r²SCAN+rVV10 gives Co2Te2BrCl (Pmm2) a net magnetization of 0.00 μ_B/atom. Measurements on unstrained Co2TiGe (Fm-3m) find a saturation moment per atom of 0.4975 μB (polycrystal, 2 K, SQUID-VSM saturation magnetization). HSE predicts that Heusler Co2TiGe (lattice fixed to that of TiCo2Si) has a net magnetization of 0.50 μ_B/atom. HSE gives Cu8Co (I4/mmm) a net magnetization of 0.21 μ_B/atom. r²SCAN+rVV10 gives GaGeO4(CO2) (Pmmn) (remark: the magnetic order is undecided) a net magnetization of 0.11 μ_B/atom. Experiment gives unstrained FeB (Pnma) a saturation moment per atom of 0.56 μB (extrapolated to 0 K). rVV10+SOC predicts that iron monoboride (FeB) (Cmcm) (shear strain of +4.5% between the [100] and [001] directions) has a net magnetization of 0.72 μ_B/atom. r²SCAN gives Hf3Sc4N8 (I4/mmm) a net magnetization of 0.00 μ_B/atom. GGA-PBEsol gives Sc5Co4Pb (P4/mmm) a net magnetization of 0.04 μ_B/atom. r²SCAN predicts that PuIn2O6 (P4_2/mnm) has a net magnetization of 0.22 μ_B/atom. r²SCAN gives Ca3YPd4 (P4/mmm) a net magnetization of 0.00 μ_B/atom. r²SCAN+rVV10 gives UPbBa3S6 (R-3c) a net magnetization of 0.00 μ_B/atom. r²SCAN predicts that YMn6Ge6 (Immm) has a net magnetization of 0.00 μ_B/atom. GGA-PBEsol predicts that VHf2N3 (Immm) has a net magnetization of 0.19 μ_B/atom. r²SCAN predicts that Zr2MnFe (Fm-3m) has a net magnetization of 0.95 μ_B/atom. r²SCAN+rVV10 gives AuKS (Cmcm) a net magnetization of 0.00 μ_B/atom. r²SCAN predicts that Au2AgPtPd4 (P4/mmm) has a net magnetization of 0.00 μ_B/atom. r²SCAN predicts that EuCdB5O10 (P21/c) has a net magnetization of 0.35 μ_B/atom.